At the HSE06 level, a vanadium-on-Pr substitution in NaPrTe₂ (space group Fd3̄m) (remark: 4f levels left out) shows a (-/0) acceptor level above the valence band of 0.67 eV and a (-/0) acceptor level below the conduction band of 0.96 eV.
At the r²SCAN+rVV10 level, RbCu₂I₃ (space group Pnma) shows a distance to the convex hull of 5 meV atom⁻¹, a cohesive energy of 2.94 eV/atom, a ρ_calc of 5.00 g cm⁻³ and a spin-orbit-corrected formation energy per atom of -0.680 eV/atom.
At the r2SCAN level, LaCu3S3 (space group R-3) shows an electron mass m* in the basal (ab) plane of 0.99 m_0 and an electron effective mass along [001] of 0.72 m_0.
In the lab, Si0.5Ge0.5 (diamond-type random alloy, Fd-3m) shows a highest zone-centre phonon of 490 cm⁻¹ (film, 300 K, Raman scattering). At the HSE06 level, SiGe (space group Amm2) (remark: without LO-TO splitting) shows a highest-frequency Γ mode without LO–TO splitting of 484 1/cm.